Q: What does WC give for Mg2CdO3 (space group P2/m)?
A: The volume is 10.9 A^3/atom.

Task: estimate the r2SCAN result for Ba₂C₁₂HF (space group P3m1).
Answer: volume 12.2 A^3/atom

Q: What does r2SCAN give for MoReGe₃As (space group Cm)?
A: The volume is 16.5 A^3/atom.

Task: estimate the r2SCAN result for La₂Zn₃In₅ (space group C2).
Answer: volume 24.2 A^3/atom

Task: estimate the r2SCAN result for BaCu₂NbN₃ (space group P2₁/c) (nonmagnetic calculation).
Answer: volume 15.3 A^3/atom

Q: What does HISS give for Cu₃FeS₄ (space group P-43m)?
A: The volume is 19.6 A^3/atom.

Task: estimate the HSEsol result for Tl₂Hg₃Te₄ (space group C2/c).
Answer: volume 31.8 A^3/atom
In experiments on it, the volume is 31.42 Å³/atom (293 K, diffraction).

Q: What does r2SCAN+rVV10 give for MgIrAs2Se6 (space group P21)?
A: The volume is 21.5 A^3/atom.

Task: estimate the PET-OMat-S (machine-learned potential) result for HfIr₂In (space group P4/mmm).
Answer: volume 17.2 A^3/atom

Task: estimate the r2SCAN result for LiO2 (space group Pbca).
Answer: volume 9.6 A^3/atom
Experiment gives LiO2 (Fm-3m) a volume of 8.59 Å³/atom (diffraction).

Task: estimate the PET-OMat-S (machine-learned potential) result for Zr₂PdAu (space group Fm-3m).
Answer: volume 19.5 A^3/atom

Q: What does r2SCAN give for BaZnGa (space group P-1)?
A: The volume is 28.8 A^3/atom.

Task: estimate the r2SCAN+U result for InCrCl₂F (space group P4/mmm).
Answer: volume 21.3 A^3/atom

Q: What does r2SCAN give for CrMnP (space group Pnma)?
A: The volume is 12.0 A^3/atom.

Q: What does r2SCAN give for Sc₅Ni₄Ge₆ (space group Immm)?
A: The volume is 16.1 A^3/atom.

Task: estimate the HSE06 result for BaV₄O₈ (space group C2/m).
Answer: volume 14.5 A^3/atom